At the r2SCAN with HSE06 band edges level, a tantalum-on-indium antisite defect in InTaP2O12S [Cc, monoclinic] (at the chemical potential limit most favorable to the defect) (remark: further charges may be stable) shows a defect formation energy with E_F halfway between the VBM and CBM of -0.39 eV.
According to r2SCAN, tetragonal InTe [I4/mcm] (-1.6% biaxial strain in the (100) plane) has an average volume per atom of 32.7 Å^3/atom. Experimentally, unstrained InTe (Fm-3m) has a volume of 29.22 Å³/atom (diffraction).
At the HSE06 with spin–orbit coupling level, free holes in SnSrS2 [P2_1/c, monoclinic] shows a (S²σ/τ)_max at T = 300 K of 5.8 ×10¹⁰ W/(m K² s), a (S²σ/τ)_max at T = 600 K of 17 ×10¹⁰ W/(m K² s) and a (S²σ/τ)_max at T = 900 K of 29 ×10¹⁰ W/(m K² s).
At the r2SCAN level, KSi2N3 [Cmc2_1, orthorhombic] (remark: without LO-TO splitting) shows a highest-frequency Γ mode without LO–TO splitting of 1150 cm⁻¹.
According to r2SCAN, Ca2AuZnN [P21/m] has an optical reflectivity R at 450 nm of 39 %, an optical reflectivity R at 550 nm of 34 %, an optical reflectivity R at 633 nm of 42 % and an optical reflectivity R at 650 nm of 45 %.
According to LDA, spinel Si3N4 has an electron effective mass of 0.38 m_0. Measurements on Si3N4 (amorphous) find an electron mass of 0.5 m_e (film, approximate value).
According to r2SCAN, La2PdPtP2 [P-6m2] (remark: metallic, and in good metals electrons carry most of the heat) has an electronic thermal conductivity LσT at 300 K (Wiedemann–Franz) of 15 W m⁻¹ K⁻¹, a B/G ratio of 2.39, a speed of sound (longitudinal) of 4.63 km/s, a transverse elastic wave velocity v_t of 2.40 km/s, an average sound velocity of 2.69 km/s, a θ_D of 289 K and a minimum lattice thermal conductivity of 0.69 W m⁻¹ K⁻¹.
At the r2SCAN+rVV10 level, Pnma YScO3(001) on Pm-3m NiAl(110) (remark: this method missed its lab check) shows an out-of-plane electronic dielectric constant of the film of 4.43.